| Crystal | Symmetry | Case | Method | Remark | Result | observed |
|---|---|---|---|---|---|---|
| strontium lutetium silver selenide (SrLuAgSe3) | Cmcm | - | PET-OMAD-S (machine-learned potential) | - | B_0 47 GPa | - |
| SnGe3S4 | Pm | - | r²SCAN+rVV10 | - | conduction-band mass along the layers 0.78 mₑ; density of states effective mass for electrons 1.6 mₑ; conduction-band effective DOS at room temperature 4.9e+19 cm⁻³; energy offset of the second conduction band from the first 0.23 eV; hole effective mass m_p* 0.90 mₑ; intralayer hole effective mass 0.73 mₑ | - |
| YAgSe2 | C2/m | +1% biaxial strain in the (010) plane, other dimensions held | DFT (PBEsol) | - | theoretical lowest direct bandgap 1.603 eV | - |
| wurtzite AlN | P63mc | interstitial Fe | r²SCAN with HSE06 band edges | - | unpaired-electron count n_unp at a net charge of +3 1; unpaired-electron count n_unp at a net charge of +2 0.00; unpaired-electron count n_unp at a net charge of +1 3; unpaired-electron count n_unp at a net charge of 0 2; unpaired-electron count n_unp at a net charge of -1 1 | - |
| lanthanum palladium oxide (La2Pd2O5) | P42/m | - | DFT (PBEsol) | - | atomic volume 13.7 Å³ per atom | volume = 14.05 Å³/atom (diffraction) |
| Fe3Co4 intermetallic | R-3 | - | r2SCAN meta-GGA | - | B_0 200 GPa | - |
| bismuth magnesium iridium oxide (BiMgIrO6) | P-31c | temperature: 600 K | r2SCAN meta-GGA | - | lattice contribution to the thermal conductivity 2.5 W/m-K; isotopically pure κ_ph 2.5 W/m-K; lattice thermal conductivity including grain-boundary scattering (100 nm grains) 2.1 W/m-K; thermal diffusivity α (lattice only) 0.77 mm²/s; C_V/V 3.21 MJ/(m³ K); C_v-weighted anharmonic phonon linewidth as % of frequency 4.4 | - |
| C54 RuAl2 | - | valence-band holes | r²SCAN + SOC | The undoped crystal's own electrons and holes change the coefficient by 10 μV/K or more up to 10¹⁸ per cm³ at 300 K, up to 10¹⁹ at 600 K and up to 10¹⁹ at 900 K, and the second set's often at heavier doping and lower temperature too. Those values hang on the gap, and on giving electrons and holes the same relaxation time. HSE06 gives these bands a gap of 0.58 eV | Seebeck coefficient α for a doping density of 1e+18/cm³ at room temperature 253 uV/K; Seebeck coefficient α for a doping density of 1e+19/cm³ at room temperature 141 uV/K; Seebeck coefficient α for a doping density of 1e+20/cm³ at room temperature 39 uV/K | - |
| copper platinum oxide (CuPtO2) | Pmna | temperature: 300, mass of: Pt, mass: 106.4 | Boltzmann equation in the hybrid HSE06, with Pt's mass set to 106.4 | without scattering by spins | direction-averaged lattice thermal conductivity κ_lat at room temperature from the HSE06 phonon BTE with one element's atomic mass altered 65.90 W/m-K; phonon thermal conductivity κ_ph in the best heat-conducting direction at room temperature from HSE06 Boltzmann transport, with the mass of one atomic species altered 69.42 W/m-K; smallest principal value of the HSE06 BTE lattice thermal conductivity tensor at room temperature with the mass of one element artificially altered 61.81 W/m-K; κ_L,max/κ_L,min at room temperature (HSE06 phonon BTE, mass of one element altered) 1.12; directionally averaged lattice thermal conductivity of the isotopically pure crystal at room temperature from the Boltzmann transport equation using HSE06, with an altered atomic mass for one element 67.63 W/m-K; HSE06 phonon BTE thermal conductivity in the a direction at room temperature with a modified mass for one atomic species 66.47 W/m-K | - |
| cesium niobium sulfide (CsNbS6) | Cc | - | r²SCAN+rVV10 | - | density of states effective mass for electrons 4.4 mₑ; conduction-band effective DOS at room temperature 2.3e+20 cm⁻³; energy offset of the second conduction band from the first 0.04 eV; hole effective mass m_p* 6.9 mₑ; hole DOS effective mass 9.9 mₑ; 300 K effective density of valence-band states N_V 7.9e+20 cm⁻³ | - |
| GdMoN3 | Cmcm | - | mBEEF | - | total magnetic moment per atom 1.40 μ_B/atom | - |
| Rb2U(PO4)2 | P-3 | - | r²SCAN+U shifted to the HSE06 gap | - | long-wavelength refractive index 1.58; high-frequency relative permittivity 2.50; refractive index at 589 nm 1.60; long-wavelength birefringence 0.004; refractive-index anisotropy at 589 nm 0.004; Abbe value 54 | - |
| hcp Co | P63/mmc | - | DFT (PBEsol) | - | spin-resolved plasma frequency (majority channel) 4.9 eV; majority-spin DOS at E_F 0.16 per eV per atom; majority-spin electron–phonon coupling constant λ 0.067; majority-spin transport electron-phonon coupling constant 0.065; ω_p for minority-spin electrons 4.1 eV; Fermi-level DOS of minority-spin electrons 0.67 per eV per atom | - |
| Sn3TeS2Se3 | P3m1 | - | r²SCAN+rVV10 | - | frequency of the lowest Γ-point optical mode (negative values denote imaginary frequencies) 16.98 cm^-1 | - |
| MnPS4 | P-1 | - | HSE06 hybrid DFT | - | theoretical band gap 1.12 eV | - |
| Rb2CeTe3O12 | R-3m | - | r2SCAN meta-GGA | - | formation energy relative to the convex hull 0.0 meV per atom; cohesive energy 4.29 eV atom⁻¹; crystallographic density D_x 5.04 g/cc; spin-orbit-corrected formation energy per atom -1.706 eV atom⁻¹ | - |
| barium ruthenium oxide (Ba8Ru7O24) | R-3m | - | r2SCAN meta-GGA | - | maximum atomic magnetic moment μ_max 1.33 Bohr magnetons; volume magnetization μ_0M 0.00 T; energetic preference for ferromagnetism over the lowest-lying alternative ordering -81 meV per magnetic atom | - |
| Zr2Pt3Pd3 | Pmmm | - | WC | doubtful: it includes the strain energy of another functional's geometry | formation enthalpy -0.96 eV atom⁻¹ | - |
| Cd(C2H6OS)2(SCN)2 | P-1 | - | r²SCAN+rVV10 | - | max. phonon frequency 3154 cm^-1; average phonon wavenumber 993 cm^-1; first-moment Debye temperature 1904 K; widest phononic band gap 865 cm^-1; zero-point energy (ZPE) 184.6 meV per atom; heat capacity per unit mass at constant volume and 298 K 0.867 J/g·K | - |
| HfV3O6 | P1 | - | r²SCAN+U | - | B_0 204 GPa | - |
| Hf5TiC5 | C2/m | - | r2SCAN meta-GGA | - | optical dielectric constant (real part, 633 nm) 5.3; imaginary part of the dielectric constant at a wavelength of 633 nm 21 | - |
| rubidium zinc titanium chloride (RbZnTiCl6) | C2 | - | r²SCAN+U+rVV10 | - | formation energy relative to the convex hull 32 meV per atom; crystallographic density D_x 2.71 g/cc | - |
| potassium silver mercury chloride (K3Ag3HgCl8) | R-3m | - | r²SCAN+rVV10 | - | K-site V_zz -1.43 ×10²¹ V/m²; η_Q(K) 0.30; magnitude of the K quadrupole coupling constant 2.08 MHz; highest NQR transition frequency for K 1.05 MHz; Ag-site V_zz 2.01 ×10²¹ V/m²; η_Q(Ag) 0.00 | - |
| NaClF2 | P63/mmc | - | r2SCAN meta-GGA | - | effective mass of electrons in the (001) plane 1.9 mₑ; electron effective mass along the c axis 0.54 mₑ | - |